Computed values

SrCuAgGe2 (I-4m2)
functional: r2SCAN
Sr 4d partial density of states at the Fermi level per eV per Sr atom: 0.26
Cu 3d partial density of states at the Fermi level per eV per Cu atom: 0.13
Ag 4d partial density of states at the Fermi level per eV per Ag atom: 0.079
Ge 4s partial density of states at the Fermi level per eV per Ge atom: 0.038
Ge 4p partial density of states at the Fermi level per eV per Ge atom: 0.41

Tl3Mn2Cl7 (I4/mmm)
functional: HSE06
computed energy gap: 4.7 eV

ScSbO4 (P21/c)
functional: r2SCAN, quasi-harmonic to first order
αV/3 at 300 K (r2SCAN): 3.9 ×10⁻⁶ K⁻¹
linear thermal expansivity α averaged from 300 K to 1000 K using the r2SCAN meta-GGA: 5.3 ×10⁻⁶ K⁻¹
thermodynamic Gruneisen parameter γth at T = 300 K from the r2SCAN meta-GGA: 0.86
αV BT (300 K, r²SCAN): 2.20 MPa/K

BiFeO4 (I41md)
functional: r2SCAN
formation energy from the elements: -1.2 eV/atom

Ag2PO3F (C2/c), F_i center, in the growth that favours it most
functional: r2SCAN with HSE06 band edges
remark: further charges may be stable
defect formation energy E^f for a mid-gap Fermi level: 1.32 eV

Sr3In2Al2 (C2/m)
functional: r2SCAN
Vzz at the In nucleus: -14.7 ×10²¹ V/m²
In quadrupolar asymmetry parameter ηQ: 0.75
magnitude of the In quadrupole coupling constant: 275 MHz
In NQR frequency ν_NQR (highest line): 43.6 MHz
Vzz at the Al nucleus: 1.79 ×10²¹ V/m²
Al quadrupolar asymmetry parameter ηQ: 0.54

FeCo5 (P-62m)
functional: PBEsol
mean atomic volume: 11 Å^3/atom

BaMg2(AsO4)2 (R-3), hole transport
functional: r2SCAN with spin–orbit coupling
S (300 K, doping 1e+18 cm⁻³): 679 uV/K
S (300 K, doping 1e+19 cm⁻³): 481 uV/K
S (300 K, doping 1e+20 cm⁻³): 293 uV/K
S (300 K, doping 1e+21 cm⁻³): 139 uV/K

orthorhombic RuB2
functional: HSE06
remark: without LO-TO splitting
highest-frequency Γ mode without LO–TO splitting: 855 cm^-1

Sc2PAs (R-3m)
functional: r2SCAN
mean atomic volume: 20 Å^3/atom

Ca4SiN (Cmcm)
functional: r2SCAN+rVV10
Vzz at the Si nucleus: 2.95 ×10²¹ V/m²
Si quadrupolar asymmetry parameter ηQ: 0.37
Vzz at the N nucleus: -0.69 ×10²¹ V/m²
N quadrupolar asymmetry parameter ηQ: 0.91
magnitude of the N quadrupole coupling constant: 0.340 MHz
N NQR frequency ν_NQR (highest line): 0.333 MHz

Ti4Mn3Pt (Pmmm), (112) surface
functional: r2SCAN
specific surface energy: 1.9 J/m²

Sc3Cu2Zn3 (P-62m)
functional: r2SCAN
real permittivity ε′ at 633 nm: -5.9
optical dielectric constant (imaginary part, 633 nm): 15

K4Er3ScO8 (R-3m), Zr_Sc center
functional: r2SCAN with HSE06 band edges
remark: further charges may be stable
number of singly occupied orbitals in the +1 charge state: 0.00
number of singly occupied orbitals in the 0 charge state: 1

BiAlTeO6 (P-31c)
functional: r2SCAN
convex hull distance ΔE_hull: 0.0 meV atom⁻¹
cohesive energy per atom: 4.63 eV/atom
density: 6.81 g/cm^3
formation energy per atom including spin-orbit coupling: -1.764 eV/atom

SrRhSi2 (P21/m)
functional: r2SCAN
average partial charge on strontium by Bader partitioning: 1.33 e
average partial charge on rhodium by Bader partitioning: -1.12 e
average partial charge on silicon by Bader partitioning: -0.10 e

Ta4Nb7Mo (I4/mmm)
functional: HSE06
computed energy gap: 0.0 eV

TaAgPtPd (I-4m2)
functional: LDA
density of electronic states g(E) within roughly 0.2 eV on either side of the Fermi level: 0.815 states/eV per atom
avg. Fermi velocity vF: 2.713 10⁵ m/s

Nb (R-3m)
functional: r2SCAN
mean atomic volume: 19 Å^3/atom
measured: Nb (Im-3m): volume 18.07 Å³/atom (diffraction)

C16H10AgClN2O4 (Pc)
functional: r2SCAN+rVV10
average Bader volume of Ag: 19.9 Å^3
average Bader volume of C: 10.1 Å^3
average Bader volume of O: 16.7 Å^3
average Bader volume of N: 13.0 Å^3
average Bader volume of H: 5.9 Å^3
average Bader volume of Cl: 5.4 Å^3

CuAgHgSnSe2Te2 (C2), +1.6% biaxial strain in the (010) plane, other dimensions held
functional: r2SCAN
lowest Γ-point phonon frequency excluding acoustic modes (imaginary reported as negative): 21.84 cm^-1

Ti6IrSi (Pm-3)
functional: r2SCAN
maximum magnetic moment on an individual atom: 0.45 μ_B
spontaneous magnetization: 0.19 T
absolute DOS spin polarization at EF: 34 %
E(lowest non-FM order) − E(FM): 11 meV per magnetic atom

TiV5Sb2 (P-4m2), Si_Sb center, 1 in 8
functional: PBEsol
substitutional energy: -0.7 eV

NbCu3 (Pm-3m)
functional: WC
remark: without LO-TO splitting
highest-frequency Γ mode without LO–TO splitting: 205 cm^-1